Within r²SCAN, Sc6In2C [No. 225] is found to have an ε″ (interband, 3 eV) of 13 and an ε″ (interband, 5 eV) of 12.

Within r²SCAN, Sr3Ag4Al4 [I-43m] is found to have an ε″ (interband, 0.5 eV) of 27, an ε″ (interband, 0.75 eV) of 40, an ε″ (interband, 1 eV) of 45, an ε″ (interband, 1.25 eV) of 28, an ε″ (interband, 1.5 eV) of 21 and an ε″ (interband, 2 eV) of 21.

Within r²SCAN, KBa2RhH8 [No. 164] is found to have a magnitude of the Ba quadrupole coupling constant of 1.19 MHz, a highest ν_NQR(Ba) of 0.597 MHz, a principal component of the electric field gradient at the rhodium site of -1.03 ×10²¹ V/m² and an electric field gradient asymmetry η at the rhodium nucleus of 0.00.

CaMg4SnBi2 [P63/mmc] was studied in Boltzmann equation in r²SCAN, where its ratio of coherence conductivity κc to total lattice thermal conductivity κL at 300 K (BTE with the r2SCAN functional) equals 4.44 %, its lattice thermal conductivity anisotropy ratio κ_max/κ_min at 300 K (BTE, r2SCAN) equals 1.66, its lattice thermal conductivity along the least conductive direction at 300 K (BTE, r2SCAN) equals 2.01 W/(m K), its mean relative spectral width of the phonon modes at 300 K from Boltzmann transport theory at the r²SCAN level equals 1.73 % and its average κL at 300 K (BTE, r2SCAN) equals 2.90 W/(m K).

Within r²SCAN, PdCu2Au [I4/mmm] is found to have a volume-normalised absorption cross-section of a small spherical particle in water over 400–700 nm of 21 μm²/μm³ and a volume-normalised absorption cross-section of a small spherical particle in water over 700–1350 nm of 4.8 μm²/μm³.

Sc2Mn17C3 [P1] was studied in r²SCAN, where its computed bandgap energy equals 0.00 eV.

Pr3Al4Si6 [No. 164] was studied in r²SCAN (remark: 4f levels left out), where its computed bandgap energy equals 0.00 eV.

Within r²SCAN, D019 MoRh3 is found to have a formation enthalpy of -0.26 eV per atom.

Pb2Ir2O7 pyrochlore was studied in r²SCAN, where its atomic volume equals 12.3 Å^3/atom.

Within HSE06 with spin–orbit coupling, ScAsS3 [Pnma] is found to have a Seebeck tensor component Saa at 900 K without doping of 917 uV/K, an intrinsic Sbb(900 K) of -705 uV/K and an undoped c-axis Seebeck coefficient at 900 K of 732 uV/K.

Within PBEsol, In2AgSn2 [No. 164] is found to have a lowest optical phonon frequency at Γ (imaginary shown as negative) of 58.71 cm⁻¹.

The (010) surface of SmRu2B2 [Fddd] (ending in B over SmRu2) was studied in r²SCAN, where its γ_surf equals 2.11 J/m2.

Within OFR2, Pt2Al3 [No. 164] is found to have a formation enthalpy of -1.02 eV per atom. When it is measured, the formation enthalpy is -475 kJ/mol, or -0.9846 eV/atom (quoted from the de Boer and Pretorius compilations).

Pd9Sn2Sb [P4/mmm] was studied in r²SCAN, where its reflectivity for light of wavelength 450 nm equals 63 %, its reflectivity for light of wavelength 550 nm equals 66 %, its reflectivity for light of wavelength 633 nm equals 68 % and its reflectivity for light of wavelength 650 nm equals 67 %.

Sc3Fe8Zn [No. 160] was studied in r²SCAN, where its ħω_p equals 3.00 eV, its Fermi velocity vF (rms) equals 3.19 ×10⁵ m/s, its product of electrical resistivity ρ and carrier mean free path λ equals 22.3 ×10⁻¹⁶ Ω m², its lowest free-carrier plasma energy equals 2.99 eV, its maximum Drude plasma frequency equals 3.02 eV and its electrical resistivity times electron mean free path (ρ·λ) for transport along the best axis equals 20.0 ×10⁻¹⁶ Ω m².

Within RPBE, a ThAu2InAl(112) slab [No. 129] is found to have a DFT-RPBE adsorption energy E_ads of N of -0.82 eV.

Rb4Hg2O [No. 12] was studied in vdW-DF3-opt1, where its mean density of states in a window of roughly ±0.2 eV centred on EF equals 0.381 states/eV per atom.

Within r²SCAN, Ca5Cu2Au [No. 140] is found to have a principal component of the electric field gradient at the copper site of -2.25 ×10²¹ V/m², an electric field gradient asymmetry η at the copper nucleus of 0.38, a magnitude of the Cu quadrupole coupling constant of 12.0 MHz and a highest ν_NQR(Cu) of 6.12 MHz.

Within r²SCAN, HfZrO4 [No. 65] (at a temperature of 300 K) is found to have a frequency at 50% cumulative lattice thermal conductivity of 84 cm⁻¹ and a frequency at 90% cumulative lattice thermal conductivity of 244 cm⁻¹.

Within r²SCAN+rVV10, C10H6BrN3S [No. 2] is found to have a hull distance of 370 meV per atom, a cohesion energy of 5.10 eV per atom and a calculated density of 1.90 g/cm3.

Within PBE, Zr2Nb3Fe [No. 194] is found to have a magnetization M of 0.00 μB/atom.

NaSc3Ti5V6N15 [No. 5] was studied in PBEsol (remark: the magnetic order is undecided), where its magnetization M equals 0.00 μB/atom.

Within r²SCAN, LaMgPt2Al [No. 119] is found to have a partial DOS of La 5d states at EF per eV and La atom of 0.77, a partial DOS of La 4f states at EF per eV and La atom of 0.11, a partial DOS of Pt 5d states at EF per eV and Pt atom of 0.20 and a partial DOS of Al 3p states at EF per eV and Al atom of 0.58.

Hf4AgIn5 [No. 123] was studied in r²SCAN, where its Fermi-level DOS including spin-orbit effects equals 0.50 per eV per atom.

Within r²SCAN, Sc5CCl8 [C2/m] is found to have a reflectivity for light of wavelength 450 nm of 11 %, a reflectivity for light of wavelength 550 nm of 27 %, a reflectivity for light of wavelength 633 nm of 20 % and a reflectivity for light of wavelength 650 nm of 20 %.

Ruthenium-99 Mössbauer spectra of Y2RuB6 [No. 55] was studied in r²SCAN, where its isomer shift (IS) at the Ru site relative to Ru metal equals -0.24 mm/s, its Ru quadrupole interaction eQV_zz equals -0.24 mm/s, its principal component of the electric field gradient at the ruthenium site equals -3.09 ×10²¹ V/m² and its electric field gradient asymmetry η at the ruthenium nucleus equals 0.27.

LaPtGa2 [Cmmm] (-4.5% biaxial strain in the (010) plane, other dimensions held) was studied in PET-OMat-S (machine-learned potential), where its E_strained − E_unstrained equals 58.07 meV per atom and its mean biaxial stress (tension positive) equals -10.55 GPa.

Within LAK, lead-site bismuth (site 2 of 2) in AcFePb2O6 [No. 146] (substitution level 1/6) is found to have a net magnetic moment of the simulation cell (spin only) of 14 Bohr magnetons and a maximum spin magnetic moment on a single atom of 4.110 Bohr magnetons.

USi2 [I41/amd] was studied in r²SCAN0, where its lattice constant a equals 3.960 Å and its lattice parameter c equals 14.669 Å. When it is measured, a = 3.922, c = 14.154 Å.

KMgPuCl6 [No. 163] was studied in r²SCAN+rVV10, where its computed Eg (direct) equals 1.10 eV and its computed band gap including spin-orbit coupling equals 0.96 eV.

Within r²SCAN, Fe2PdSb6 [No. 14] is found to have a calculated density of 8.09 g/cm3, a formation energy with respect to competing phases of 54 meV per atom, a cohesion energy of 3.26 eV per atom and a DOS at EF of 0.24 per eV per atom.

Within r²SCAN, ScHfNiRu [No. 216] is found to have a bare conduction-electron plasma energy Ep of 5.09 eV, a first (lowest) plasmon energy of 12.96 eV, a solar absorptance of an opaque sample of 45 %, a luminous transmittance of a 10 nm thick film of 35 % and an average interband ε₂ between 800 and 2500 nm of 30.